DFT results

Formula, Space group, Case, Method, Volume [Å3/atom], measured
TaIrCoZn, "F4̄3m, no. 216", -, PET-OMat-S (machine-learned potential), 14.3, -
Cu₂InGaS₄, "I4̄, no. 82", -, PET-OMAD-S (machine-learned potential), 19.5, -
Mg₂ZnGe₂O₇, "P4̄2₁m, no. 113", -, DFT (PBEsol), 12.5, -
Sc₂Mn₄Al₃C₃, "C2/c, no. 15", -, r2SCAN meta-GGA, 12.5, -
Ti2WB2C2, R-3m, -, r2SCAN meta-GGA, 9.5, -
NbAuAl, I4mm, -, r2SCAN-L, 16.7, -
MgZn₃Se₂Te₂, "P3m1, no. 156", -2.4% (0001) biaxial strain, DFT (PBEsol), 25.4, -
KAs, "P2₁2₁2₁, no. 19", -, HSE06 hybrid DFT, 31.9, volume 34.11 Å³/atom (diffraction)
C₁₂H₁₂N₂O₂S₂, "P2₁/c, no. 14", -, r2SCAN+rVV10, 9.8, -
RbBaInAs2, C2/m, -, r2SCAN+rVV10, 34.9, -
NaNbTe₂, "P6̄m2, no. 187", -, DFT (PBEsol), 24.9, -
calcium monotelluride (CaTe), "P6₃/mmc, no. 194", +1% [11̄00] uniaxial strain, DFT (PBEsol), 31.8, unstrained CaTe (Fm-3m): volume 31.93 Å³/atom (diffraction)